crystal	symmetry	case	functional	remark	result	observed
Sn6Ru4Sm	I-42m, no. 121	-	r2SCAN meta-GGA	4f levels left out	energy above hull 0.0 meV/atom; states at Fermi level 0.59 per eV per atom; unenhanced Sommerfeld coefficient 15.2 mJ/(mol K²); density 9.06 g/cm³; formation energy with spin-orbit coupling -0.342 eV/atom	-
Rh2W	Fmmm, no. 69	-	PBEsol+DMFT	-	electronic heat capacity coefficient γ 4.782 mJ/(mol K²)	-
SnGaLa4O	Cmcm, no. 63	-	r2SCAN meta-GGA	-	energy above hull 52 meV/atom; cohesive energy 4.88 eV/atom; states at Fermi level 0.72 per eV per atom; unenhanced Sommerfeld coefficient 11.97 mJ/(mol K²); density 6.21 g/cm³; formation energy with spin-orbit coupling -1.360 eV/atom	-
amorphous Hf74Si19Al7 oxynitride with 48% N	-	-	r²SCAN+rVV10	a learned potential made the glass	vibrational entropy at 300 K 2.24 k_B per atom; zero-point energy 76.9 meV/atom	-
La12Ru3In2	I4/mmm	-	r2SCAN meta-GGA	-	energy above hull 81 meV/atom; cohesive energy 4.47 eV/atom; states at Fermi level 1.07 per eV per atom; unenhanced Sommerfeld coefficient 42.8 mJ/(mol K²); density 6.77 g/cm³	-
PtMg2Ba	Cmcm, no. 63	-	r2SCAN meta-GGA	-	energy above hull 0.0 meV/atom; cohesive energy 3.40 eV/atom; states at Fermi level 0.55 per eV per atom; unenhanced Sommerfeld coefficient 5.12 mJ/(mol K²); density 5.89 g/cm³; formation energy with spin-orbit coupling -0.598 eV/atom	-
GaMo3B3	Imm2, no. 44	-	PBEsol+DMFT	-	electronic heat capacity coefficient γ 6.832 mJ/(mol K²)	-
C2H5Cl3O	Pca2_1, no. 29	-	r²SCAN+rVV10	-	vibrational entropy (50 K) 43 J/(mol K); vibrational entropy (100 K) 92 J/(mol K); vibrational entropy (200 K) 163 J/(mol K); vibrational entropy (298 K) 212 J/(mol K); vibrational entropy (600 K) 324 J/(mol K); vibrational entropy (1000 K) 428 J/(mol K)	-
V12PtSi3	Pmmm	-	r2SCAN meta-GGA	-	energy above hull 0.0 meV/atom; cohesive energy 5.24 eV/atom; states at Fermi level 0.98 per eV per atom; unenhanced Sommerfeld coefficient 36.8 mJ/(mol K²); density 7.10 g/cm³; formation energy with spin-orbit coupling -0.510 eV/atom	-
Zn20Fe2U	Fd-3m, no. 227	-	r2SCAN meta-GGA	-	energy above hull 33 meV/atom; cohesive energy 1.98 eV/atom; states at Fermi level 0.32 per eV per atom; unenhanced Sommerfeld coefficient 17.2 mJ/(mol K²); density 8.09 g/cm³; formation energy with spin-orbit coupling -0.054 eV/atom	-
FeW2V5	I4/mmm, no. 139	-	r2SCAN meta-GGA	-	energy above hull 37 meV/atom; cohesive energy 5.54 eV/atom; states at Fermi level 0.71 per eV per atom; unenhanced Sommerfeld coefficient 13.28 mJ/(mol K²); density 10.26 g/cm³; formation energy with spin-orbit coupling -0.041 eV/atom	-
La2N2S	C2/c, no. 15	-	r2SCAN meta-GGA	-	vibrational entropy (50 K) 12.0 J/(mol K); vibrational entropy (100 K) 41.0 J/(mol K); vibrational entropy (200 K) 94.5 J/(mol K); vibrational entropy (298 K) 134.0 J/(mol K); vibrational entropy (600 K) 212.5 J/(mol K); vibrational entropy (1000 K) 274.0 J/(mol K)	-
SnSr	Cmcm, no. 63	-	r2SCAN meta-GGA	-	energy above hull 0.0 meV/atom; cohesive energy 3.32 eV/atom; states at Fermi level 0.37 per eV per atom; unenhanced Sommerfeld coefficient 1.74 mJ/(mol K²); density 4.91 g/cm³; formation energy with spin-orbit coupling -0.797 eV/atom	density = 5.02 g/cm³ (CrB type, X-ray diffraction)
Fe4Mn8Y	Cm, no. 8	-	r2SCAN meta-GGA	-	energy above hull 66 meV/atom; cohesive energy 3.71 eV/atom; states at Fermi level 0.72 per eV per atom; unenhanced Sommerfeld coefficient 22.1 mJ/(mol K²); density 6.72 g/cm³	-
Ag7Se2S2	Cm, no. 8	-	r2SCAN meta-GGA	-	energy above hull 31 meV/atom; cohesive energy 2.92 eV/atom; states at Fermi level 0.39 per eV per atom; unenhanced Sommerfeld coefficient 10.1 mJ/(mol K²); density 6.97 g/cm³	-
AlFeLa2C	P4/mmm, no. 123	-	PBEsol+DMFT	-	electronic heat capacity coefficient γ 15.835 mJ/(mol K²)	-
CoPO4	Pna21	-	r²SCAN+U	-	isochoric heat capacity (50 K) 22.8 J/(mol K); isochoric heat capacity (100 K) 44.4 J/(mol K); isochoric heat capacity (200 K) 76.8 J/(mol K); isochoric heat capacity (298 K) 98.4 J/(mol K); isochoric heat capacity (600 K) 129.6 J/(mol K); isochoric heat capacity (1000 K) 141.6 J/(mol K)	-
AuSr2P	Fm-3m, no. 225	-	PET-OMAD-S (machine-learned potential)	-	lowest optical phonon at the zone centre (negative if imaginary) 75.11 cm⁻¹; mean linear thermal expansion coefficient at 300 K 18.07 10⁻⁶/K; mean Grüneisen parameter at 300 K 1.685; heat capacity at constant pressure at 300 K 99.76 J/(mol K); entropy at 298.15 K 178.12 J/(mol K)	-
Pd7MgSi2	I4/mmm, no. 139	-	r2SCAN meta-GGA	-	energy above hull 14 meV/atom; cohesive energy 4.61 eV/atom; states at Fermi level 0.24 per eV per atom; unenhanced Sommerfeld coefficient 5.6 mJ/(mol K²); density 8.99 g/cm³	-
PtGa2 with In on 4 of 14 Ga sites	-	-	r2SCAN meta-GGA	-	volume change on forming from the elements -2.85 %; heat of formation -0.598 eV/atom; energy above competing phases 0.026 eV/atom	-
CuNi4Pt5	P4/mmm, no. 123	-	PBEsol+DMFT	-	electronic heat capacity coefficient γ 69.47 mJ/(mol K²)	-
ZnRh5Ti6	C2/m, no. 12	-	r2SCAN meta-GGA	-	energy above hull 45 meV/atom; cohesive energy 5.44 eV/atom; states at Fermi level 0.67 per eV per atom; unenhanced Sommerfeld coefficient 19.1 mJ/(mol K²); density 8.07 g/cm³	-
C4H12N2S2Zn	C2/c	-	r²SCAN+rVV10	-	vibrational entropy (50 K) 38 J/(mol K); vibrational entropy (100 K) 88 J/(mol K); vibrational entropy (200 K) 172 J/(mol K); vibrational entropy (298 K) 242 J/(mol K); vibrational entropy (600 K) 416 J/(mol K); vibrational entropy (1000 K) 596 J/(mol K)	-
TiIn	Pnma	-	r2SCAN meta-GGA	-	energy above hull 58 meV/atom; cohesive energy 3.75 eV/atom; states at Fermi level 0.50 per eV per atom; unenhanced Sommerfeld coefficient 2.36 mJ/(mol K²); density 6.91 g/cm³	-
ZnMn3C	Pm-3m, no. 221	-	r2SCAN meta-GGA	-	vibrational entropy (50 K) 8.5 J/(mol K); vibrational entropy (100 K) 38.5 J/(mol K); vibrational entropy (200 K) 92.0 J/(mol K); vibrational entropy (298 K) 131.5 J/(mol K); vibrational entropy (600 K) 210.5 J/(mol K); vibrational entropy (1000 K) 272.5 J/(mol K)	-
NbAlO4	P2/c, no. 13	-	r2SCAN meta-GGA	-	isochoric heat capacity (50 K) 7.2 J/(mol K); isochoric heat capacity (100 K) 29.4 J/(mol K); isochoric heat capacity (200 K) 76.2 J/(mol K); isochoric heat capacity (298 K) 104.4 J/(mol K); isochoric heat capacity (600 K) 135.0 J/(mol K); isochoric heat capacity (1000 K) 144.0 J/(mol K)	NbAlO4 (C2/m): heat capacity = 98.88 J/(mol K) (polycrystal, 273 K, DSC)
Zn2Rh5GeB2	P4/mbm, no. 127	-	r2SCAN meta-GGA	-	energy above hull 36 meV/atom; cohesive energy 5.12 eV/atom; states at Fermi level 0.21 per eV per atom; unenhanced Sommerfeld coefficient 5.1 mJ/(mol K²); density 9.94 g/cm³	-
Ga3Zr	Pm-3m, no. 221	-	r2SCAN meta-GGA	-	energy above hull 40 meV/atom; cohesive energy 4.03 eV/atom; states at Fermi level 0.36 per eV per atom; unenhanced Sommerfeld coefficient 3.40 mJ/(mol K²); density 7.29 g/cm³	Ga3Zr (tetragonal, I4/mmm): Sommerfeld coefficient = 2.5 mJ/(mol K²)
Ni2TaTe2	Pnma, no. 62	-	PBEsol+DMFT at 600 K with a fixed double counting	-	magnetic ions' share of the states at the poorer edge of the gap by DMFT, taken as 0 if there is no gap or a wide band sets it 0.00 %; electronic heat capacity coefficient by DMFT 6.65 mJ/(mol K²)	-
Co3W	R-3m, no. 166	-	PBEsol+DMFT	-	electronic heat capacity coefficient γ 16.628 mJ/(mol K²)	-
SrRuO3	P63mc	at 15 GPa	PBEsol+DMFT	-	electronic heat capacity coefficient γ 19.120 mJ/(mol K²)	SrRuO3 (Pnma): Sommerfeld coefficient = 30 mJ/(mol K²) (from 1 to 7 K, by relaxation calorimetry, on a polycrystal)
CsIOF4	Pnma, no. 62	-	r²SCAN+rVV10, harmonic, at constant volume	-	harmonic heat capacity at 298 K by r2SCAN 149.1 J/(mol K)	-